Task: estimate the r2SCAN0 result for Mg2Al2S2Se3 (#164) (-1.5% axial strain in the [1-100] direction).
Answer: theoretical smallest direct gap 3.504 eV

Q: What does TASK give for Mg5ZnS2Te4 (#156) ((0001)-plane biaxial strain: +2.4%)?
A: The theoretical smallest direct gap is 3.262 eV.

As measured, BaH2TeO2F4 (Pmn21) has an optical gap of 5.9 eV.
Task: estimate the PBEsol result for BaH2TeO2F4 (#31).
Answer: theoretical smallest direct gap 4.735 eV

Task: estimate the WC result for CsBi2F7 (Cmmm) (+1.5% uniaxial strain along [001]).
Answer: theoretical smallest direct gap 3.497 eV